First-principles data

Task: estimate the DFT-r2SCAN result for a neutral Br-on-Cl antisite in CsAgBr2Cl (I4/mmm) (30-atom cell).
Answer: calculated widest gap near the Fermi level 2.303 eV and calculated gap between filled and empty levels 0.000 eV

In experiments on YbCrO3 (Pnma), the ordered moment is 2.8 μB (orthorhombic perovskite, for Cr, neutron diffraction).
Q: What does DFT-HSE06 give for YbCrO3 (Pnma)?
A: The calculated widest gap near the Fermi level is 3.609 eV, the calculated gap between filled and empty levels is 3.609 eV and the largest spin moment on one atom is 2.415 μB.

Q: What does DFT-HSE06 give for a neutral vacancy on the B sublattice (V_B) in hexagonal BO3Tl3 (P6_3/m) (periodic cell with 28 atoms)?
A: The calculated widest gap near the Fermi level is 1.450 eV and the calculated gap between filled and empty levels is 0.000 eV.

In experiments on Ba2BiO6Ta (R-3), the band gap is 3.2 eV (film, 40 nm, optical absorption).
Task: estimate the DFT-HSE06 result for Lu at the Bi position (Lu_Bi) in rhombohedral Ba2BiO6Ta (1 in every 4 substituted).
Answer: calculated widest gap near the Fermi level 3.689 eV and calculated gap between filled and empty levels 3.689 eV

Task: estimate the DFT-PBEsol result for Br at the I position (Br_I) (site 1 of 4) in monoclinic FeI4Rb2 (P2_1) (1 in every 16 substituted).
Answer: calculated widest gap near the Fermi level 0.849 eV and calculated gap between filled and empty levels 0.000 eV

Q: What does HISS give for Ag at the K position (Ag_K) in tetragonal FeKO2 (I-42d) (1 in every 8 substituted)?
A: The calculated widest gap near the Fermi level is 4.610 eV, the calculated gap between filled and empty levels is 4.610 eV, the net spin moment of the cell is 0.000 μB and the largest spin moment on one atom is 3.957 μB.

Task: estimate the r²SCAN-L result for a neutral He interstitial (He_i) in monoclinic CaHK3O8P2 (C2/m) (periodic cell with 30 atoms).
Answer: calculated widest gap near the Fermi level 5.527 eV and calculated gap between filled and empty levels 5.527 eV

Q: What does DD-RSH-CAM+SOC give for Ga at the B position (Ga_B) (site 3 of 3) in monoclinic AlB6N7 (C2) (1 in every 24 substituted)?
A: The calculated widest gap near the Fermi level is 6.095 eV and the calculated gap between filled and empty levels is 6.095 eV.

Q: What does B3LYP give for monoclinic ordered In0.125Ga0.875N (Pm)?
A: The calculated widest gap near the Fermi level is 2.985 eV and the calculated gap between filled and empty levels is 2.985 eV.

Experimentally, Ga2Te5 (I4/m) has a smallest direct gap of 1.36 eV (film, optical absorption corrected for scattering).
Q: What does TASK give for Nb substituting for Te (3-fold site) in Ga2Te5 (I4/m) (1 in 20)?
A: The calculated widest gap near the Fermi level is 0.473 eV and the calculated gap between filled and empty levels is 0.473 eV.

Task: estimate the N12 result for a neutral vacancy on the S sublattice (V_S) (site 3 of 3) in trigonal GaIn7S3Se5 (P3m1) (periodic cell with 48 atoms).
Answer: calculated widest gap near the Fermi level 0.507 eV and calculated gap between filled and empty levels 0.507 eV

Task: estimate the DD-PBE0 result for Ag at the Cd position (Ag_Cd) (next to 1 S and 3 Se) in trigonal Cd5HgS2Se4 (P3) (1 in every 15 substituted).
Answer: calculated widest gap near the Fermi level 0.691 eV and largest spin moment on one atom 0.105 μB

Measurements on AgAlS2 (I-42d) find a band gap of 3.19 eV (single crystal, 300 K, thermoreflectance).
Task: estimate the PBEsol+D3(BJ) result for chalcopyrite AgAlS2 (I-42d).
Answer: calculated widest gap near the Fermi level 1.878 eV and calculated gap between filled and empty levels 1.878 eV

Q: What does DFT-HSE06 give for Er at the Mg position (Er_Mg) in rhombohedral CMgN2 (R-3m) (1 in every 16 substituted) (remark: doubtful: the k-points may have missed a band edge, or a crossing of bands)?
A: The calculated widest gap near the Fermi level is 4.845 eV and the calculated gap between filled and empty levels is 0.846 eV.

Experimentally, undoped Ga2MnSe4 (defective chalcopyrite, I-4) has a band gap of 2.67 eV (single crystal, 0 K, temperature-dependent optical absorption).
Q: What does DFT-HSE06 give for Cr at the Mn position (Cr_Mn) in defect chalcopyrite Ga2MnSe4 (1 in every 5 substituted)?
A: The calculated widest gap near the Fermi level is 1.919 eV, the calculated gap between filled and empty levels is 1.919 eV, the net spin moment of the cell is 24 μB and the largest spin moment on one atom is 4.562 μB.

Task: estimate the HSEsol result for a neutral Cl interstitial in RbGeVCl6 (P312) (27-atom cell) (remark: doubtful).
Answer: calculated widest gap near the Fermi level 1.173 eV